According to r2SCAN+rVV10, Co5S4Br2 in P-4m2, tetragonal has a largest atom-resolved magnetic moment of 2.28 μ_B, a magnetization of 0.00 T and a ferromagnetic stabilization energy relative to the lowest competing magnetic order of -187 meV per magnetic atom.
According to PET-OMAD-S (machine-learned potential), defect chalcopyrite In2ZnSe4 has a compression modulus of 33 GPa.
According to r2SCAN, rock salt HfC in Fm-3m, cubic (at a pressure of 4 GPa) has a bulk resistivity at room temperature of 12.3 micro-ohm cm. Experimentally, HfC (cubic (A1), Fm-3m) at ambient pressure has a resistivity of 37 μΩ cm.
At the WC level, InBPSb in R3m, rhombohedral shows a reciprocal of the direction-averaged inverse hole effective mass of 0.151 m_0.
According to HSE06, LiRbS in P4/nmm, tetragonal has a calculated smallest direct band-gap energy E_g,dir of 3.91 eV.
At the LDA level, NiHfGe in F-43m, cubic shows a lowest ω_opt(Γ) (< 0 if imaginary) of 204.6 cm⁻¹.
At the PBE level, cubic GaAs (biaxial ε_∥ = +3%, (111) plane) shows a V/N of 24.9 Å³ per atom. In experiments on unstrained GaAs (F-43m), the volume is 22.59 Å³/atom (diffraction).
According to HSE06, TaCaF7 in Cmcm, orthorhombic has a calculated band gap E_g of 7.26 eV.
At the VASP (PBEsol) level, a crystal of germanium grown at 850 °C with gallium impurities at a density of 10^20 cm⁻³ shows a log10 of the hole concentration in cm⁻³ of 20.00, an acceptor level measured from the valence-band edge of 0.00790 eV and a dopant supersaturation of -0.693 eV.
At the PET-OMat-S+D3(BJ) (machine-learned potential) level, a two-dimensional crystal of GaScS3 (2L, parallel orientation, S eclipsing S) shows an interlayer binding energy of the bilayer of 0.335 J/m².
According to PBE+D3(BJ), a two-dimensional crystal of 4H-SnS2 (3 ML) has a cleaving energy of 0.34 J/m².
At the r2SCAN level, Fe4K2O7 in P-31m, trigonal shows a magnetic moment per atom of 0.00 μ_B/atom.
At the r2SCAN level, EuCaSi2N4 in I-4, tetragonal shows a calculated smallest direct band-gap energy E_g,dir of 1.16 eV.
According to r2SCAN, CoNa2O3 in Ama2, orthorhombic has a calculated smallest direct band-gap energy E_g,dir of 1.28 eV.
At the perturbation theory (r2SCAN) level, Na2Te4O9 in P-1 shows an electronic relative permittivity ε_el provided to AMSET of 3.9.
At the r2SCAN+rVV10 level, Ga4GeS4 in Cc, monoclinic shows a magnetic moment per atom of 0.00 μ_B/atom.
According to HSE06, ordered Mg0.25Zn0.75O in P3m1, trigonal has a magnetic moment per atom of 0.00 μ_B/atom.
At the a calculation of effective masses (r2SCAN on HSE06's structure, without spin-orbit coupling) level, Ca6Ge2Se3S5 in Pm shows a direction-averaged hole mass of 0.35 m_0, a m*_DOS,e of 1.28 m_0, a m*_e along the lightest axis of 0.21 m_0, an energy separation to the next conduction band at the CBM of 0.44 eV, a hole DOS mass of 0.95 m_0 and a smallest principal effective mass of holes of 0.20 m_0.
According to DD-r2SCANH with spin-orbit coupling, CuRb3C4 in I-4m2, tetragonal has a calculated band gap E_g of 5.08 eV.
At the r2SCAN level, Cs10Cu5O8 in I4/m shows a V/N of 31.5 Å³ per atom.
According to PBEsol, the ordered Mg0.75Zn0.25O(010) surface in C2/m, monoclinic (slab thickness = 7.5 Å) has an E_vac − E_VBM of 4.64 eV.
According to r2SCAN+rVV10, Sc2AgO4H in R-3m, rhombohedral has a calculated density of 4.63 g cm⁻³, a signed distance to the hull of all other phases (positive above) of 37 meV per atom and a cohesive energy per atom of 5.83 eV/atom.
According to LDA, CdCl2-type NiCl2 in R-3m (+2% biaxial strain in the (0001) plane, other dimensions held) has a lowest ω_opt(Γ) (< 0 if imaginary) of 180.3 cm⁻¹.
According to r2SCAN, EuNaPO4 in I-4, tetragonal has a largest atom-resolved magnetic moment of 6.82 μ_B, a magnetization of 0.85 T and a ferromagnetic stabilization energy relative to the lowest competing magnetic order of 1 meV per magnetic atom.